Calculated properties

Formula  Symmetry  System  experiment  Method  Remark  Result
laitakarite (Bi4Se3)  R-3m  -  -  r²SCAN+rVV10  -  constant-volume heat capacity at 50 K 102.2 J/(mol K); constant-volume heat capacity at 100 K 149.1 J/(mol K); constant-volume heat capacity at 200 K 167.3 J/(mol K); constant-volume heat capacity at 298 K 171.5 J/(mol K); constant-volume heat capacity at 600 K 173.6 J/(mol K); constant-volume heat capacity at 1000 K 174.3 J/(mol K)
tetragonal Co4CaAs2  No. 136  -  -  r²SCAN  -  formation energy relative to the convex hull 99 meV atom⁻¹; cohesive energy Ec 4.15 eV per atom; electronic density of states at the Fermi level N(EF) 0.70 per eV per atom; bare electronic specific heat coefficient γ 11.55 mJ/(mol K²); density 7.05 g/cm³
orthorhombic CuPt5Y6  No. 71  -  -  r²SCAN  -  formation energy relative to the convex hull 70 meV atom⁻¹; cohesive energy Ec 5.86 eV per atom; electronic density of states at the Fermi level N(EF) 0.58 per eV per atom; bare electronic specific heat coefficient γ 16.4 mJ/(mol K²); density 10.32 g/cm³; E_form (SOC) -1.087 eV per atom
monoclinic PtGd4Si3  No. 6  -  -  r²SCAN  -  formation energy relative to the convex hull 37 meV atom⁻¹; cohesive energy Ec 5.39 eV per atom; electronic density of states at the Fermi level N(EF) 0.54 per eV per atom; bare electronic specific heat coefficient γ 10.16 mJ/(mol K²); density 8.27 g/cm³; E_form (SOC) -0.920 eV per atom
tetragonal Pt5NbTi4  No. 123  -  -  r²SCAN  -  formation energy relative to the convex hull 14 meV atom⁻¹; cohesive energy Ec 6.29 eV per atom; electronic density of states at the Fermi level N(EF) 0.60 per eV per atom; bare electronic specific heat coefficient γ 14.2 mJ/(mol K²); density 13.48 g/cm³; E_form (SOC) -0.925 eV per atom
B2 lithium auride (LiAu)  -  -  -  r²SCAN  -  formation energy relative to the convex hull 0.0 meV atom⁻¹; cohesive energy Ec 3.03 eV per atom; electronic density of states at the Fermi level N(EF) 0.22 per eV per atom; bare electronic specific heat coefficient γ 1.04 mJ/(mol K²); density 11.44 g/cm³; E_form (SOC) -0.524 eV per atom
tetragonal AlInP2  No. 122  -  -  r²SCAN  -  average atomic volume at 300 K 23.07 A^3/atom; ρ(300 K) 3.67 g/cm³; bulk modulus without zero-point or thermal effects 79 GPa; bulk modulus of elasticity at 0 K 78 GPa; bulk modulus of elasticity at 300 K 77 GPa; heat capacity Cp at 300 K 86.4 J/(mol K)
orthorhombic Ti3HfN4  No. 65  -  -  r²SCAN  -  constant-volume heat capacity at 50 K 15.2 J/(mol K); constant-volume heat capacity at 100 K 54.4 J/(mol K); constant-volume heat capacity at 200 K 116.8 J/(mol K); constant-volume heat capacity at 298 K 151.2 J/(mol K); constant-volume heat capacity at 600 K 184.8 J/(mol K); constant-volume heat capacity at 1000 K 194.4 J/(mol K)
HfO2  P42/nmc  at 2.5 GPa  HfO2 (P21/c) at ambient pressure: heat capacity = 60.3 J/(mol K) (298.15 K, evaluated compilation); HfO2 (monoclinic, baddeleyite type, P21/c) at ambient pressure: linear thermal expansion coefficient = 5.85 10⁻⁶/K; HfO2 (phase not stated) at ambient pressure: linear thermal expansion coefficient = 6.5 10⁻⁶/K (technical insulator ceramic)  GGA-PBEsol  -  isotropically averaged linear thermal expansion coefficient (TEC) at 300 K 9.316 ppm/K; α⊥c(300 K) 8.031 ppm/K; linear expansion coefficient α∥c at 300 K 11.88 ppm/K; macroscopic Grüneisen parameter at 300 K 2.054; heat capacity Cp at 300 K 57.36 J/(mol K)
tetragonal NiRuSc2  No. 123  -  -  PBEsol+DMFT  -  electronic heat capacity coefficient 3.692 mJ/(mol K²)
Sc5Ir6Al  Immm  -  -  r²SCAN  -  formation energy relative to the convex hull 17 meV atom⁻¹; cohesive energy Ec 6.64 eV per atom; electronic density of states at the Fermi level N(EF) 0.10 per eV per atom; bare electronic specific heat coefficient γ 3.0 mJ/(mol K²); density 12.14 g/cm³; E_form (SOC) -1.076 eV per atom
AuTa  -  (101)-oriented slab, around 12 Å thick, {111} surface in the parent cubic setting, substitutional Nb on the outermost Ta sites  -  PBEsol+DMFT  -  electronic heat capacity coefficient 4.038 mJ/(mol K²)
orthorhombic La7PS5  No. 63  -  -  r²SCAN+rVV10  -  formation energy relative to the convex hull 64 meV atom⁻¹; cohesive energy Ec 5.87 eV per atom; electronic density of states at the Fermi level N(EF) 0.48 per eV per atom; bare electronic specific heat coefficient γ 14.7 mJ/(mol K²); density 5.68 g/cm³
BaLa3S4  P63/mmc  -  -  r²SCAN+rVV10  -  formation energy relative to the convex hull 26 meV atom⁻¹; cohesive energy Ec 5.84 eV per atom; electronic density of states at the Fermi level N(EF) 0.48 per eV per atom; bare electronic specific heat coefficient γ 9.04 mJ/(mol K²); density 5.30 g/cm³
orthorhombic Zn5Au3La  No. 62  -  -  PET-MAD, harmonic, on a structure that the potential relaxed and DFT didn't  -  first phononic band gap edge ratio from a machine-learned interatomic potential (upper/lower, 1 when there is no gap) 1; ZPE (MLIP) 19.9 meV atom⁻¹; MLIP vibrational entropy S_vib at 298 K 401.4 J/(mol K)
orthorhombic Co6Nb5Ti  No. 71  -  -  r²SCAN  -  formation energy relative to the convex hull 4 meV atom⁻¹; cohesive energy Ec 5.60 eV per atom; electronic density of states at the Fermi level N(EF) 0.47 per eV per atom; bare electronic specific heat coefficient γ 13.4 mJ/(mol K²); density 8.31 g/cm³
rhombohedral HfTeH2  No. 160  -  -  GGA-PBEsol  -  entropy at 298.15 K 78.44 J/(mol K)
melt-quenched amorphous B68N5H27 (1.881 g/cm3)  -  -  -  r²SCAN+rVV10  a learned potential made the glass; the alloy has partly unmixed  phonon entropy at 300 K 0.740 k_B per atom; phonon zero-point energy 167 meV atom⁻¹
tetragonal GaAlCo6  No. 129  2/2 superlattice  -  PBEsol+DMFT  -  electronic heat capacity coefficient 107.20 mJ/(mol K²)
monoclinic HfMn2Se6  No. 12  -  -  r²SCAN+rVV10  -  vibrational entropy at 50 K 36.9 J/(mol K); vibrational entropy at 100 K 112.5 J/(mol K); vibrational entropy at 200 K 234.9 J/(mol K); vibrational entropy at 298 K 317.7 J/(mol K); vibrational entropy at 600 K 469.8 J/(mol K); vibrational entropy at 1000 K 584.1 J/(mol K)
ScZrCu2  Pm  -  -  r²SCAN  -  formation energy relative to the convex hull 29 meV atom⁻¹; cohesive energy Ec 4.56 eV per atom; electronic density of states at the Fermi level N(EF) 0.56 per eV per atom; bare electronic specific heat coefficient γ 5.28 mJ/(mol K²); density 6.30 g/cm³
tetragonal MnCs2I5  No. 123  -  -  r²SCAN+U+rVV10  -  formation energy relative to the convex hull 75 meV atom⁻¹; electronic density of states at the Fermi level N(EF) 0.34 per eV per atom; bare electronic specific heat coefficient γ 6.40 mJ/(mol K²); density 4.37 g/cm³; E_form (SOC) -1.168 eV per atom
(100)-oriented tetragonal AlFe2B2 surface  No. 127  8.3 Å thick film  -  PBEsol+DMFT  -  electronic heat capacity coefficient 29.515 mJ/(mol K²)
hexagonal AuScGe  No. 186  -  -  r²SCAN  -  vibrational entropy at 50 K 14.7 J/(mol K); vibrational entropy at 100 K 41.4 J/(mol K); vibrational entropy at 200 K 83.1 J/(mol K); vibrational entropy at 298 K 111.0 J/(mol K); vibrational entropy at 600 K 162.0 J/(mol K); vibrational entropy at 1000 K 199.8 J/(mol K)